First-principles data

TiPd3Zn2H [P4/mmm] by PBEsol, harmonic -> ratio of the lowest phonon gap's upper edge to its lower (1 if there is no gap) by PBEsol 2.11, zero-point energy by PBEsol 49.9 meV per atom, vibrational entropy at 298 K by PBEsol 205.8 J/(mol K)
GaSb by PBEsol -> mean linear thermal expansion coefficient at 300 K 6.530 10⁻⁶/K, mean Grüneisen parameter at 300 K 0.734, heat capacity at constant pressure at 300 K 47.80 J/(mol K), entropy at 298.15 K 77.36 J/(mol K) [expt.: linear thermal expansion coefficient 6.9 10⁻⁶/K (zincblende, 300 K), Grüneisen parameter 0.75 (high-temperature value, thermal expansion), heat capacity 48.5 J/(mol K) (298.15 K), standard entropy 18.18 cal/(mol K) (298.15 K)]
NiCoO4 [P2/m], double counting: following, kelvin: 600 by PBEsol+DMFT at 600 K -> magnetic ions' share of the states at the poorer edge of the gap by DMFT, taken as 0 if there is no gap or a wide band sets it 0.0 %, electronic heat capacity coefficient by DMFT 43.2 mJ/(mol K²)
LaZnIn3 [I4mm] by PBEsol, harmonic -> ratio of the lowest phonon gap's upper edge to its lower (1 if there is no gap) by PBEsol 1.31, zero-point energy by PBEsol 19.7 meV per atom, vibrational entropy at 298 K by PBEsol 227.5 J/(mol K), harmonic heat capacity at 298 K by PBEsol 121.5 J/(mol K)
YAl2 [Fd-3m] by PBEsol -> lowest optical phonon at the zone centre (negative if imaginary) 159.1 cm⁻¹, mean linear thermal expansion coefficient at 300 K 11.29 10⁻⁶/K, mean Grüneisen parameter at 300 K 1.470, heat capacity at constant pressure at 300 K 70.68 J/(mol K), entropy at 298.15 K 84.33 J/(mol K)
monoclinic LaTaO4 [P21/c] by r2SCAN, harmonic -> ratio of the lowest phonon gap's upper edge to its lower (1 if there is no gap) by r2SCAN 1, zero-point energy by r2SCAN 61.9 meV per atom, vibrational entropy at 298 K by r2SCAN 131.4 J/(mol K)
CdZnSSe [P3m1] by PET-OMAD-S (machine-learned potential) -> lowest optical phonon at the zone centre (negative if imaginary) 46.36 cm⁻¹, mean linear thermal expansion coefficient at 300 K 5.545 10⁻⁶/K, thermal expansion coefficient across the c axis at 300 K 2.469 10⁻⁶/K, thermal expansion coefficient along the c axis at 300 K 11.70 10⁻⁶/K, mean Grüneisen parameter at 300 K 0.588, heat capacity at constant pressure at 300 K 94.24 J/(mol K)
YCuAs2 [P4/nmm] by PBEsol -> lowest optical phonon at the zone centre (negative if imaginary) 78.64 cm⁻¹, mean linear thermal expansion coefficient at 300 K 13.71 10⁻⁶/K, mean Grüneisen parameter at 300 K 1.856, heat capacity at constant pressure at 300 K 98.04 J/(mol K), entropy at 298.15 K 141.16 J/(mol K)
rock salt NaF [Fm-3m] by PBEsol -> mean linear thermal expansion coefficient at 300 K 31.79 10⁻⁶/K, mean Grüneisen parameter at 300 K 1.568, heat capacity at constant pressure at 300 K 47.20 J/(mol K), entropy at 298.15 K 51.24 J/(mol K) [expt.: linear thermal expansion coefficient 36 10⁻⁶/K (NaCl type), Grüneisen parameter 1.57 (298.15 K, thermodynamic), heat capacity 46.8 J/(mol K) (298 K), standard entropy 51.1 J/(mol K) (298.15 K, evaluated compilation)]
TlInS2-II by PBEsol -> lowest optical phonon at the zone centre (negative if imaginary) 46.06 cm⁻¹, mean linear thermal expansion coefficient at 300 K 18.05 10⁻⁶/K, thermal expansion coefficient across the c axis at 300 K 9.452 10⁻⁶/K, thermal expansion coefficient along the c axis at 300 K 35.25 10⁻⁶/K, mean Grüneisen parameter at 300 K 1.776, heat capacity at constant pressure at 300 K 97.76 J/(mol K)
DyB3O6 [P1] by r2SCAN+rVV10, harmonic, at constant volume -> harmonic heat capacity at 298 K by r2SCAN 138 J/(mol K)
rock salt PbSe, pressure: 2 GPa by PBEsol -> mean linear thermal expansion coefficient at 300 K 14.17 10⁻⁶/K, mean Grüneisen parameter at 300 K 1.796, heat capacity at constant pressure at 300 K 50.12 J/(mol K), entropy at 298.15 K 97.22 J/(mol K) [expt.: PbSe (Fm-3m) at ambient pressure: linear thermal expansion coefficient 19.4 10⁻⁶/K (295 K), heat capacity 50.2 J/(mol K), standard entropy 102.5 J/(mol K) (298 K); PbSe (NaCl type, Fm-3m) at ambient pressure: Grüneisen parameter 1.65]
Be2NbN3 [Cc] by r2SCAN, harmonic -> ratio of the lowest phonon gap's upper edge to its lower (1 if there is no gap) by r2SCAN 1, zero-point energy by r2SCAN 95.9 meV per atom, vibrational entropy at 298 K by r2SCAN 71.4 J/(mol K)
MgPd2Cu [Fm-3m], element: Cu by r2SCAN, harmonic -> ratio of the lowest phonon gap's upper edge to its lower (1 if there is no gap) by r2SCAN 1.12, zero-point energy by r2SCAN 31.5 meV per atom, vibrational entropy at 298 K by r2SCAN 134.8 J/(mol K), mean frequency of Cu's vibrations by r2SCAN 161 cm⁻¹, mean force constant of Cu by r2SCAN 103 N/m, root-mean-square displacement of Cu along one axis at 0 K by r2SCAN 0.0434 Å
cadmoselite (CdSe) by PBEsol -> lowest optical phonon at the zone centre (negative if imaginary) 29.82 cm⁻¹, mean linear thermal expansion coefficient at 300 K 3.408 10⁻⁶/K, thermal expansion coefficient across the c axis at 300 K 3.853 10⁻⁶/K, thermal expansion coefficient along the c axis at 300 K 2.518 10⁻⁶/K, mean Grüneisen parameter at 300 K 0.377, heat capacity at constant pressure at 300 K 48.18 J/(mol K) [expt.: linear thermal expansion coefficient 3.8 10⁻⁶/K (300 K), linear thermal expansion coefficient 4.4 10⁻⁶/K (wurtzite, in the basal plane, 300 K), linear thermal expansion coefficient 2.45 10⁻⁶/K (wurtzite, along c, 300 K), heat capacity 48.8 J/(mol K) (300 K)]
matlockite-type PbFBr by PET-OMAD-S (machine-learned potential) -> lowest optical phonon at the zone centre (negative if imaginary) 42.18 cm⁻¹, mean linear thermal expansion coefficient at 300 K 34.57 10⁻⁶/K, mean Grüneisen parameter at 300 K 2.252, heat capacity at constant pressure at 300 K 77.43 J/(mol K), entropy at 298.15 K 132.84 J/(mol K)
hexagonal close-packed Y, pressure: 4 GPa by PET-OMAD-S (machine-learned potential) -> lowest optical phonon at the zone centre (negative if imaginary) 94.74 cm⁻¹, mean linear thermal expansion coefficient at 300 K 7.571 10⁻⁶/K, mean Grüneisen parameter at 300 K 0.746, heat capacity at constant pressure at 300 K 24.49 J/(mol K), entropy at 298.15 K 43.43 J/(mol K) [expt.: Y (P63/mmc) at ambient pressure: Grüneisen parameter 1 (295 K, from tabulated expansion), heat capacity 26.5 J/(mol K) (298.15 K, evaluated compilation); Y (hcp, P63/mmc) at ambient pressure: linear thermal expansion coefficient 10.6 10⁻⁶/K (298 K); Y (α, P63/mmc) at ambient pressure: standard entropy 44.5 J/(mol K) (298 K)]
AcAlCl6 [C2] by PET-MAD, harmonic, at constant volume, on a structure that the potential relaxed and DFT didn't -> harmonic heat capacity at 298 K by a learned potential 184.0 J/(mol K)
La3ZrSb5 [P63/mcm] by PBEsol, harmonic, at constant volume -> harmonic heat capacity at 298 K by PBEsol 218.7 J/(mol K)
monoclinic LiBO2 by PBEsol, harmonic -> ratio of the lowest phonon gap's upper edge to its lower (1 if there is no gap) by PBEsol 1.07, zero-point energy by PBEsol 108.4 meV per atom, vibrational entropy at 298 K by PBEsol 52.4 J/(mol K), harmonic heat capacity at 298 K by PBEsol 58.8 J/(mol K) [expt.: standard entropy 51.5 J/(mol K) (298.15 K), heat capacity 60.37 J/(mol K) (298.15 K)]
Ti5Ga3H [P63/mcm] by a learned potential, quasi-harmonic to first order, at constant pressure, on a structure that the potential relaxed and DFT didn't -> heat capacity at constant pressure at 300 K by a learned potential 200.7 J/(mol K)
fergusonite LaNbO4 [C2/c], at 4 GPa by PBEsol -> lowest optical phonon at the zone centre (negative if imaginary) 118.0 cm⁻¹, mean linear thermal expansion coefficient at 300 K 7.758 10⁻⁶/K, mean Grüneisen parameter at 300 K 1.432, heat capacity at constant pressure at 300 K 116.88 J/(mol K), entropy at 298.15 K 119.04 J/(mol K) [expt.: LaNbO4 (C2/c) at ambient pressure: linear thermal expansion coefficient 16 10⁻⁶/K (polycrystal, 100% dense, 323 to 773 K, dilatometry)]
Sc4OSe5 [C2/m], element: O by a learned potential, harmonic, on a structure that the potential relaxed and DFT didn't -> ratio of the lowest phonon gap's upper edge to its lower (1 if there is no gap) by a learned potential 1.18, zero-point energy by a learned potential 36.1 meV per atom, vibrational entropy at 298 K by a learned potential 322 J/(mol K), mean frequency of O's vibrations by a learned potential 345 cm⁻¹, root-mean-square displacement of O along one axis at 298 K by a learned potential 0.137 Å
InSc2N3 [P3m1] by PBEsol -> lowest optical phonon at the zone centre (negative if imaginary) 83.52 cm⁻¹, mean linear thermal expansion coefficient at 300 K 3.348 10⁻⁶/K, mean Grüneisen parameter at 300 K 0.671, heat capacity at constant pressure at 300 K 114.18 J/(mol K), entropy at 298.15 K 112.92 J/(mol K)
zinc blende GeC by PBEsol -> mean linear thermal expansion coefficient at 300 K 3.481 10⁻⁶/K, mean Grüneisen parameter at 300 K 0.841, heat capacity at constant pressure at 300 K 33.06 J/(mol K), entropy at 298.15 K 28.82 J/(mol K)
lonsdaleite (C) [P63/mmc] by PBEsol -> entropy at 298.15 K 2.428 J/(mol K) [expt.: C (graphite, P63/mmc): standard entropy 5.694 J/(mol K) (298 K)]
α-CuGaO2 by PET-OMAD-S (machine-learned potential) -> entropy at 298.15 K 85.80 J/(mol K) [expt.: standard entropy 83.3 J/(mol K) (298 K)]
L10 NiCu [P4/mmm] by PBEsol -> lowest optical phonon at the zone centre (negative if imaginary) 199.8 cm⁻¹, mean linear thermal expansion coefficient at 300 K 12.09 10⁻⁶/K, mean Grüneisen parameter at 300 K 1.946, heat capacity at constant pressure at 300 K 48.72 J/(mol K), entropy at 298.15 K 58.62 J/(mol K) [expt.: Cu0.5Ni0.5 (alloy, Fm-3m): heat capacity 24 J/(mol K) (nominal 50/50 alloy)]
thortveitite (Sc2Si2O7) [C2/m] by PET-OMAD-S (machine-learned potential) -> lowest optical phonon at the zone centre (negative if imaginary) 133.8 cm⁻¹, mean linear thermal expansion coefficient at 300 K 1.729 10⁻⁶/K, mean Grüneisen parameter at 300 K 0.342, heat capacity at constant pressure at 300 K 186.2 J/(mol K), entropy at 298.15 K 167.3 J/(mol K) [expt.: linear thermal expansion coefficient 5.4 10⁻⁶/K (polycrystal, 295 to 1523 K, dilatometry up to 1250 °C)]
CdHgSe2 [P-4m2] by LDA -> mean linear thermal expansion coefficient at 300 K 1.960 10⁻⁶/K, mean Grüneisen parameter at 300 K 0.236, heat capacity at constant pressure at 300 K 96.44 J/(mol K), entropy at 298.15 K 182.20 J/(mol K)
rock salt CaS [Fm-3m] by PET-OMAD-S (machine-learned potential) -> mean linear thermal expansion coefficient at 300 K 12.23 10⁻⁶/K, mean Grüneisen parameter at 300 K 1.298, heat capacity at constant pressure at 300 K 46.80 J/(mol K), entropy at 298.15 K 56.82 J/(mol K) [expt.: linear thermal expansion coefficient 17 10⁻⁶/K (rock salt, 298 K), heat capacity 47.4 J/(mol K) (300 K), standard entropy 56.7 J/(mol K) (oldhamite, 298.15 K)]
In3SbTe2 [P-3m1] by PET-OMAD, quasi-harmonic to first order, at constant pressure, on a structure that the potential relaxed and DFT didn't -> heat capacity at constant pressure at 300 K by a learned potential 154.8 J/(mol K)